Simulation summary

According to r2SCAN, Zr$_8$Si (I4/mmm) (remark: metallic, and in good metals electrons carry most of the heat) has a ratio of bulk modulus to shear modulus of 2.71, a compressional wave velocity of 4.84 km/s, a v$_t$ of 2.41 km/s, a mean acoustic wave velocity of 2.70 km/s, a characteristic Debye temperature Θ of 288 K and a glass limit of κ$_{lat}$ of 0.69 W m⁻¹ K⁻¹. At the r2SCAN+rVV10 level, NaAgMnTe$_2$ (P3m1) shows a ratio of bulk modulus to shear modulus of 2.32, a compressional wave velocity of 3.04 km/s, a v$_t$ of 1.59 km/s, a mean acoustic wave velocity of 1.78 km/s, a characteristic Debye temperature Θ of 177 K and a glass limit of κ$_{lat}$ of 0.39 W m⁻¹ K⁻¹. According to r2SCAN, pseudo-hollandite TlCr$_5$S$_8$ has a ratio of bulk modulus to shear modulus of 1.64, a compressional wave velocity of 4.99 km/s, a v$_t$ of 2.90 km/s, a mean acoustic wave velocity of 3.22 km/s, a characteristic Debye temperature Θ of 362 K and a glass limit of κ$_{lat}$ of 0.86 W m⁻¹ K⁻¹. At the r2SCAN+U level, Nb$_9$MoO$_{25}$ (C2) shows a ratio of bulk modulus to shear modulus of 2.40, a compressional wave velocity of 7.39 km/s, a v$_t$ of 3.83 km/s, a mean acoustic wave velocity of 4.28 km/s, a characteristic Debye temperature Θ of 532 K and a glass limit of κ$_{lat}$ of 1.5 W m⁻¹ K⁻¹. According to r2SCAN, ScPO$_4$ (Cmcm) has a ratio of bulk modulus to shear modulus of 1.56, a compressional wave velocity of 7.59 km/s, a v$_t$ of 4.46 km/s, a mean acoustic wave velocity of 4.94 km/s, a characteristic Debye temperature Θ of 646 K and a glass limit of κ$_{lat}$ of 1.8 W m⁻¹ K⁻¹. According to r2SCAN+rVV10, C15H16O2S (P-1) has a ratio of bulk modulus to shear modulus of 2.62, a compressional wave velocity of 3.59 km/s, a v$_t$ of 1.80 km/s, a mean acoustic wave velocity of 2.02 km/s, a characteristic Debye temperature Θ of 289 K and a glass limit of κ$_{lat}$ of 0.92 W m⁻¹ K⁻¹. According to r2SCAN, Sc4RuRh2 (R-3m) (remark: metallic, and in good metals electrons carry most of the heat) has a ratio of bulk modulus to shear modulus of 3.16, a compressional wave velocity of 5.12 km/s, a v$_t$ of 2.42 km/s, a mean acoustic wave velocity of 2.72 km/s, a characteristic Debye temperature Θ of 306 K and a glass limit of κ$_{lat}$ of 0.79 W m⁻¹ K⁻¹. According to r2SCAN, Sc$_5$Ir$_6$Al (Immm) (remark: metallic, and in good metals electrons carry most of the heat) has a ratio of bulk modulus to shear modulus of 2.06, a compressional wave velocity of 5.08 km/s, a v$_t$ of 2.76 km/s, a mean acoustic wave velocity of 3.08 km/s, a characteristic Debye temperature Θ of 364 K and a glass limit of κ$_{lat}$ of 0.93 W m⁻¹ K⁻¹. According to r2SCAN, Sc$_2$Zr (C2/m) (remark: metallic, and in good metals electrons carry most of the heat) has a ratio of bulk modulus to shear modulus of 1.71, a compressional wave velocity of 5.38 km/s, a v$_t$ of 3.08 km/s, a mean acoustic wave velocity of 3.43 km/s, a characteristic Debye temperature Θ of 352 K and a glass limit of κ$_{lat}$ of 0.77 W m⁻¹ K⁻¹. According to r2SCAN, Zr$_6$FeAl$_2$H$_{10}$ (P$\bar{6}$2c) (remark: metallic, and in good metals electrons carry most of the heat) has a ratio of bulk modulus to shear modulus of 1.95, a compressional wave velocity of 6.27 km/s, a v$_t$ of 3.46 km/s, a mean acoustic wave velocity of 3.86 km/s, a characteristic Debye temperature Θ of 522 K and a glass limit of κ$_{lat}$ of 1.5 W m⁻¹ K⁻¹. According to r2SCAN, Ca$_3$PbF$_2$ (Cmcm) has a ratio of bulk modulus to shear modulus of 1.59, a compressional wave velocity of 4.27 km/s, a v$_t$ of 2.50 km/s, a mean acoustic wave velocity of 2.77 km/s, a characteristic Debye temperature Θ of 290 K and a glass limit of κ$_{lat}$ of 0.64 W m⁻¹ K⁻¹. According to r2SCAN, double half-Heusler Ti$_2$Ni$_2$InSb has a ratio of bulk modulus to shear modulus of 1.84, a compressional wave velocity of 5.65 km/s, a v$_t$ of 3.17 km/s, a mean acoustic wave velocity of 3.53 km/s, a characteristic Debye temperature Θ of 407 K and a glass limit of κ$_{lat}$ of 1.0 W m⁻¹ K⁻¹. According to r2SCAN+rVV10, Zr2TiS6 (C2/m) has a ratio of bulk modulus to shear modulus of 1.46, a compressional wave velocity of 4.53 km/s, a v$_t$ of 2.71 km/s, a mean acoustic wave velocity of 3.00 km/s, a characteristic Debye temperature Θ of 320 K and a glass limit of κ$_{lat}$ of 0.71 W m⁻¹ K⁻¹. According to r2SCAN+rVV10, Zn(AsF$_6$)$_2$ (P$\bar{1}$) has a ratio of bulk modulus to shear modulus of 1.49, a compressional wave velocity of 3.60 km/s, a v$_t$ of 2.14 km/s, a mean acoustic wave velocity of 2.37 km/s, a characteristic Debye temperature Θ of 311 K and a glass limit of κ$_{lat}$ of 0.85 W m⁻¹ K⁻¹. At the r2SCAN level, HfTaMo$_6$ (Amm2) (remark: metallic, and in good metals electrons carry most of the heat) shows a ratio of bulk modulus to shear modulus of 2.55, a compressional wave velocity of 5.53 km/s, a v$_t$ of 2.80 km/s, a mean acoustic wave velocity of 3.14 km/s, a characteristic Debye temperature Θ of 368 K and a glass limit of κ$_{lat}$ of 0.96 W m⁻¹ K⁻¹. According to r2SCAN+rVV10, BaPTe3 (P21/c) has a ratio of bulk modulus to shear modulus of 2.93, a compressional wave velocity of 2.71 km/s, a v$_t$ of 1.31 km/s, a mean acoustic wave velocity of 1.47 km/s, a characteristic Debye temperature Θ of 134 K and a glass limit of κ$_{lat}$ of 0.28 W m⁻¹ K⁻¹. At the r2SCAN+rVV10 level, Rb$_2$CuBr$_2$Cl$_2$ (Cmce) shows a ratio of bulk modulus to shear modulus of 2.51, a compressional wave velocity of 2.81 km/s, a v$_t$ of 1.43 km/s, a mean acoustic wave velocity of 1.61 km/s, a characteristic Debye temperature Θ of 155 K and a glass limit of κ$_{lat}$ of 0.33 W m⁻¹ K⁻¹. According to r2SCAN, NiPd2B (Pmma) (remark: metallic, and in good metals electrons carry most of the heat) has a ratio of bulk modulus to shear modulus of 3.69, a compressional wave velocity of 5.22 km/s, a v$_t$ of 2.33 km/s, a mean acoustic wave velocity of 2.63 km/s, a characteristic Debye temperature Θ of 346 K and a glass limit of κ$_{lat}$ of 1.1 W m⁻¹ K⁻¹. Measurements on Ga2O3 (C2/m) find a Debye temperature of 562 K (single crystal, from elastic constants measured by resonant ultrasound spectroscopy). According to r2SCAN, Ga$_2$O$_3$ (R$\bar{3}$) has a ratio of bulk modulus to shear modulus of 2.03, a compressional wave velocity of 7.15 km/s, a v$_t$ of 3.90 km/s, a mean acoustic wave velocity of 4.35 km/s, a characteristic Debye temperature Θ of 599 K and a glass limit of κ$_{lat}$ of 1.8 W m⁻¹ K⁻¹. According to r2SCAN, Sc$_3$Mn$_2$Ga$_6$ (Pnma) (remark: metallic, and in good metals electrons carry most of the heat) has a ratio of bulk modulus to shear modulus of 1.57, a compressional wave velocity of 5.18 km/s, a v$_t$ of 3.04 km/s, a mean acoustic wave velocity of 3.37 km/s, a characteristic Debye temperature Θ of 392 K and a glass limit of κ$_{lat}$ of 0.96 W m⁻¹ K⁻¹. According to r2SCAN, NiAs-type MoN (P63/mmc) (remark: metallic, and in good metals electrons carry most of the heat) has a ratio of bulk modulus to shear modulus of 1.58, a compressional wave velocity of 8.66 km/s, a v$_t$ of 5.08 km/s, a mean acoustic wave velocity of 5.63 km/s, a characteristic Debye temperature Θ of 779 K and a glass limit of κ$_{lat}$ of 2.3 W m⁻¹ K⁻¹. According to r2SCAN, YRh$_2$Ga$_2$ (I4/mmm) (remark: metallic, and in good metals electrons carry most of the heat) has a ratio of bulk modulus to shear modulus of 2.80, a compressional wave velocity of 4.84 km/s, a v$_t$ of 2.38 km/s, a mean acoustic wave velocity of 2.67 km/s, a characteristic Debye temperature Θ of 306 K and a glass limit of κ$_{lat}$ of 0.79 W m⁻¹ K⁻¹. According to r2SCAN, barium tetragermanate-type BaSi$_4$O$_9$ (P321) has a ratio of bulk modulus to shear modulus of 1.63, a compressional wave velocity of 7.45 km/s, a v$_t$ of 4.33 km/s, a mean acoustic wave velocity of 4.80 km/s, a characteristic Debye temperature Θ of 629 K and a glass limit of κ$_{lat}$ of 1.7 W m⁻¹ K⁻¹. In the lab, VO2.00 (alloy) shows a Debye temperature of 700 K (powder, calorimetric, from heat capacity at 150 K, semiconducting phase). According to r2SCAN+U, VO2 (P4/ncc) has a ratio of bulk modulus to shear modulus of 2.95, a compressional wave velocity of 7.63 km/s, a v$_t$ of 3.68 km/s, a mean acoustic wave velocity of 4.14 km/s, a characteristic Debye temperature Θ of 548 K and a glass limit of κ$_{lat}$ of 1.6 W m⁻¹ K⁻¹. At the r2SCAN level, V6MnFe5 (Immm) (remark: metallic, and in good metals electrons carry most of the heat) shows a ratio of bulk modulus to shear modulus of 1.15, a compressional wave velocity of 5.93 km/s, a v$_t$ of 3.76 km/s, a mean acoustic wave velocity of 4.14 km/s, a characteristic Debye temperature Θ of 526 K and a glass limit of κ$_{lat}$ of 1.4 W m⁻¹ K⁻¹. At the r2SCAN+rVV10 level, BiCuSnTe3 (P21/m) (remark: metallic, and in good metals electrons carry most of the heat) shows a ratio of bulk modulus to shear modulus of 2.02, a compressional wave velocity of 2.65 km/s, a v$_t$ of 1.45 km/s, a mean acoustic wave velocity of 1.61 km/s, a characteristic Debye temperature Θ of 153 K and a glass limit of κ$_{lat}$ of 0.32 W m⁻¹ K⁻¹. According to r2SCAN, CrRu$_2$Zn$_2$ (I4/mmm) (remark: metallic, and in good metals electrons carry most of the heat) has a ratio of bulk modulus to shear modulus of 2.30, a compressional wave velocity of 5.19 km/s, a v$_t$ of 2.72 km/s, a mean acoustic wave velocity of 3.04 km/s, a characteristic Debye temperature Θ of 383 K and a glass limit of κ$_{lat}$ of 1.1 W m⁻¹ K⁻¹. According to r2SCAN+rVV10, SrLa$_2$AlN (P4/mmm) (remark: metallic, and in good metals electrons carry most of the heat) has a ratio of bulk modulus to shear modulus of 1.51, a compressional wave velocity of 4.80 km/s, a v$_t$ of 2.85 km/s, a mean acoustic wave velocity of 3.15 km/s, a characteristic Debye temperature Θ of 313 K and a glass limit of κ$_{lat}$ of 0.65 W m⁻¹ K⁻¹.